formula  symmetry  system  functional  result  expt.
barium sulfate  P6<sub>2</sub>22, #180  compare: structure  PBEsol  GGA-PBEsol atomic volume 19.11 Å³/atom; PBEsol formation energy -2.316 eV per atom  BaSO4 (Pnma): volume = 14.45 Å³/atom (diffraction), formation enthalpy = -1473.2 kJ/mol, or -2.5448 eV/atom (298 K)
pyrochlore Ca<sub>2</sub>Ir<sub>2</sub>O<sub>7</sub>  -  compare: mixture  PBEsol  GGA-PBEsol atomic volume 11.90 Å³/atom; PBEsol formation energy -1.714 eV per atom; maximum local magnetic moment (PBEsol) 0.14 μB  -
LiMgGa<sub>10</sub>O<sub>16</sub>  C222<sub>1</sub>, #20  compare: mixture  PBEsol  GGA-PBEsol atomic volume 10.24 Å³/atom; PBEsol formation energy -1.989 eV per atom  -
Ga<sub>2</sub>Hf<sub>5</sub>N<sub>3</sub>  R-3m, #166  compare: mixture  PBEsol  GGA-PBEsol atomic volume 14.36 Å³/atom; PBEsol formation energy -1.346 eV per atom  -